First-principles data

According to HSEsol, YCrO4 (space group I41/amd) has an elastic stiffness coefficient c33 of 348 GPa, an elastic stiffness coefficient c44 of 53.7 GPa and an elastic stiffness coefficient c66 of 17.2 GPa. According to vdW-DF2, pyrochlore Ti₂Y₂O₇ (space group Fd3̄m) has an elastic stiffness coefficient c33 of 318 GPa, an elastic stiffness coefficient c44 of 88.9 GPa and an elastic stiffness coefficient c66 of 88.9 GPa. Measurements on it find a C44 of 97.2 GPa (at room temperature, by resonant ultrasound spectroscopy, on a single crystal).